Calculations on In3V2Sc4N3 (C2/c, monoclinic) with DFT (r2SCAN) yield an electric field gradient (EFG) V_zz at vanadium nuclei of 2.08 ×10²¹ V/m², an asymmetry parameter η of the V EFG tensor of 0.45, a V NQCC (absolute value) of 2.62 MHz and a frequency of the uppermost V NQR line of 0.549 MHz.
Measurements on Fe2GeO4 (Fd-3m) find an ordered moment of 3 μB (for Fe, give or take 0.1, in a non-coplanar order with six propagation vectors, by neutron diffraction, on a single crystal). With RPBE, we obtain for brunogeierite (iron orthogermanate) a spin moment at the Fe site of 3.44 Bohr magnetons.
With DFT (r2SCAN), we obtain for VW4Mo3 (Immm) an E_f of -0.06 eV per atom.
Calculations on Y2MgZrO6 (P21/c) with DFT (r2SCAN) yield a mean Bader charge on yttrium atoms of 2.22 e, a mean Bader charge on magnesium atoms of 1.76 e, a mean Bader charge on zirconium atoms of 2.60 e and a mean Bader charge on oxygen atoms of -1.47 e.
With DFT (r2SCAN), we obtain for HfZr2Au4Sn4 (I-42m) an electron effective mass in the ab plane of 1.0 m_0 and a m_e*[001] of 0.35 m_0.
With DFT (r2SCAN), we obtain for Al3Rb6H4F11 (P4/mmm, tetragonal) a magnetic moment per atom of 0.00 μB/atom.
With DFT (r2SCAN), we obtain for Ca2OBrI (C2/m, monoclinic) a mean atomic volume of 28.3 Å3/atom.
With DFT (r2SCAN), we obtain for HgZnP2O7 (C2) an electric field gradient (EFG) V_zz at zinc nuclei of 1.38 ×10²¹ V/m², an asymmetry parameter η of the Zn EFG tensor of 0.21, a Zn NQCC (absolute value) of 4.06 MHz, a frequency of the uppermost Zn NQR line of 1.21 MHz, an electric field gradient (EFG) V_zz at phosphorus nuclei of 6.23 ×10²¹ V/m² and an asymmetry parameter η of the P EFG tensor of 0.30.